DFT results

Within r²SCAN, tetragonal AlPt₂Zr₂Sb in I4̄2d, #122 is found to have a rigidity modulus of 67.3 GPa, an E of 175 GPa, a Poisson ratio (ν) of 0.30, a mass per unit volume of 9.58 g/cm3, a bulk modulus of 144 GPa and a universal anisotropic index of 0.07. rhombohedral Al₂Mg₁₅Sr₂ in R3̄m, #166 was studied in r²SCAN, where its rigidity modulus equals 29.6 GPa, its E equals 69.8 GPa, its Poisson ratio (ν) equals 0.18, its mass per unit volume equals 2.10 g/cm3, its bulk modulus equals 36.4 GPa and its universal anisotropic index equals 0.05. Within r2SCAN+rVV10, Ba12Pt5As in C2/m is found to have a rigidity modulus of 6.0 GPa, an E of 15.9 GPa, a Poisson ratio (ν) of 0.33, a mass per unit volume of 5.43 g/cm3, a bulk modulus of 15.1 GPa and a universal anisotropic index of 2.6. SrMg2Au2In in P-3m1 was studied in r²SCAN, where its rigidity modulus equals 24.6 GPa, its E equals 63.6 GPa, its Poisson ratio (ν) equals 0.29, its mass per unit volume equals 7.62 g/cm3, its bulk modulus equals 47.7 GPa and its universal anisotropic index equals 0.47. Within r2SCAN+rVV10, AgSbSe in Pnma is found to have a rigidity modulus of 8 GPa and an E of 24 GPa. Within r2SCAN+rVV10, rhombohedral Zn₂CaSr₂Ge₂ in R3̄m, #166 is found to have a rigidity modulus of 24.6 GPa, an E of 60.9 GPa, a Poisson ratio (ν) of 0.24, a mass per unit volume of 4.21 g/cm3, a bulk modulus of 36.8 GPa and a universal anisotropic index of 2.4. Within r²SCAN, hexagonal PdBaNaH₃ in P6₃/mmc, #194 is found to have a rigidity modulus of 13.5 GPa, an E of 36.3 GPa, a Poisson ratio (ν) of 0.34, a mass per unit volume of 4.64 g/cm3, a bulk modulus of 38.4 GPa and a universal anisotropic index of 5.8. monoclinic LaK₂SbS₄ in C2, #5 (non-spin-polarized) was studied in r2SCAN+rVV10, where its rigidity modulus equals 18.8 GPa and its E equals 48.5 GPa. orthorhombic NbGaK₄N₄ in Pban, #50 was studied in PBEsol, where its rigidity modulus equals 19 GPa and its E equals 50 GPa. Within r2SCAN+U+rVV10, orthorhombic V₂MnO₅ in Cmcm, #63 is found to have a rigidity modulus of 65 GPa and an E of 173 GPa. AgCuCdSnSe4 in I-4 was studied in r²SCAN, where its rigidity modulus equals 17 GPa and its E equals 46 GPa. Experiment gives MnCO3 (R-3c) a density of 3.7 g/cm³ (hexagonal, 298 K) and a bulk modulus of 108 GPa (compression equation of state). rhodochrosite (manganese(II) carbonate) was studied in r2SCAN+U, where its rigidity modulus equals 47.2 GPa, its E equals 124 GPa, its Poisson ratio (ν) equals 0.31, its mass per unit volume equals 3.69 g/cm3, its bulk modulus equals 105 GPa and its universal anisotropic index equals 0.89. orthorhombic Pt₃MgO₆ in Cmmm, #65 was studied in r²SCAN, where its rigidity modulus equals 78.3 GPa, its E equals 209 GPa, its Poisson ratio (ν) equals 0.34, its mass per unit volume equals 10.5 g/cm3, its bulk modulus equals 212 GPa and its universal anisotropic index equals 1.4. Within r²SCAN, monoclinic Al₃AgCs₂Te₆ in C2/c, #15 is found to have a rigidity modulus of 10 GPa and an E of 27 GPa. cubic RhRuMgSi in F4̄3m, #216 was studied in r²SCAN, where its rigidity modulus equals 108 GPa, its E equals 277 GPa, its Poisson ratio (ν) equals 0.28, its mass per unit volume equals 8.12 g/cm3, its bulk modulus equals 209 GPa and its universal anisotropic index equals 0.14. orthorhombic Pd₅SrAs₂ in Immm, #71 was studied in r²SCAN, where its rigidity modulus equals 26.9 GPa, its E equals 74.7 GPa, its Poisson ratio (ν) equals 0.39, its mass per unit volume equals 8.81 g/cm3, its bulk modulus equals 108 GPa and its universal anisotropic index equals 2.3. Within r²SCAN, rhombohedral Al₄ZnCo₂Mn in R3̄m, #166 is found to have a rigidity modulus of 51 GPa and an E of 135 GPa. Within r2SCAN+rVV10, monoclinic MnCs₂P₂Se₆ in P2₁/c, #14 is found to have a rigidity modulus of 8.9 GPa, an E of 23.1 GPa, a Poisson ratio (ν) of 0.30, a mass per unit volume of 4.34 g/cm3, a bulk modulus of 18.4 GPa and a universal anisotropic index of 3.1. V2Te3 in C2/m was studied in r2SCAN+rVV10, where its rigidity modulus equals 34.3 GPa, its E equals 85.2 GPa, its Poisson ratio (ν) equals 0.24, its mass per unit volume equals 6.62 g/cm3, its bulk modulus equals 54.0 GPa and its universal anisotropic index equals 0.77. Within r²SCAN, cubic Ga₁₆Rh₇Hf₆ in Fm3̄m, #225 is found to have a rigidity modulus of 55 GPa. Within r2SCAN+rVV10, scheelite hafnium germanate is found to have a rigidity modulus of 106 GPa and an E of 278 GPa. Within r²SCAN, tetragonal Pd₂YBa in P4/mmm, #123 is found to have a rigidity modulus of 21.8 GPa, an E of 58.0 GPa, a Poisson ratio (ν) of 0.33, a mass per unit volume of 7.31 g/cm3, a bulk modulus of 56.8 GPa and a universal anisotropic index of 0.56. hexagonal Hf₄InC₂Bi in P6̄m2, #187 was studied in r²SCAN, where its rigidity modulus equals 84.8 GPa, its E equals 211 GPa, its Poisson ratio (ν) equals 0.24, its mass per unit volume equals 12.4 g/cm3, its bulk modulus equals 137 GPa and its universal anisotropic index equals 0.00. Within r²SCAN, B33 NiHf is found to have a rigidity modulus of 34.7 GPa, an E of 97.1 GPa, a Poisson ratio (ν) of 0.40, a mass per unit volume of 12.3 g/cm3, a bulk modulus of 162 GPa and a universal anisotropic index of 19. Within r²SCAN, Na2HgGeO4 in I-4 is found to have a rigidity modulus of 19 GPa and an E of 53 GPa. triclinic C₁₂H₈AgF₆N₆P in P1̄, #2 was studied in r2SCAN+rVV10, where its rigidity modulus equals 7.3 GPa, its E equals 19.1 GPa, its Poisson ratio (ν) equals 0.31, its mass per unit volume equals 2.23 g/cm3, its bulk modulus equals 15.5 GPa and its universal anisotropic index equals 6.5. Within r²SCAN, tetragonal Pt₄ScSr₂Ge₃ in P4̄m2, #115 is found to have a rigidity modulus of 31.9 GPa, an E of 87.0 GPa, a Poisson ratio (ν) of 0.36, a mass per unit volume of 10 g/cm3, a bulk modulus of 105 GPa and a universal anisotropic index of 0.85. Mn2B5 in P63/mmc was studied in r²SCAN, where its rigidity modulus equals 255 GPa and its E equals 595 GPa. Within r²SCAN, tetragonal Zr₂Mg₂Sc in I4/mmm, #139 is found to have a rigidity modulus of 34.4 GPa, an E of 87.3 GPa, a Poisson ratio (ν) of 0.27, a mass per unit volume of 4.02 g/cm3, a bulk modulus of 63.6 GPa and a universal anisotropic index of 0.95. When Cu4RbS3 (P4/mmm) is measured, the density is 4.975 g/cm³ (tetragonal, X-ray density). Within r²SCAN, tetragonal Cu₄RbS₃ in P4/mmm, #123 is found to have a rigidity modulus of 22.7 GPa, an E of 59.5 GPa, a Poisson ratio (ν) of 0.31, a mass per unit volume of 5.04 g/cm3, a bulk modulus of 51.3 GPa and a universal anisotropic index of 0.60. Within r²SCAN, triclinic LaAgSe₂O₈ in P1̄, #2 is found to have a rigidity modulus of 19.4 GPa, an E of 52.3 GPa, a Poisson ratio (ν) of 0.35, a mass per unit volume of 5.03 g/cm3, a bulk modulus of 52.7 GPa and a universal anisotropic index of 2.4. monoclinic boron monosulfide (BS) in P2/m, #10 was studied in r²SCAN, where its rigidity modulus equals 50 GPa and its E equals 120 GPa.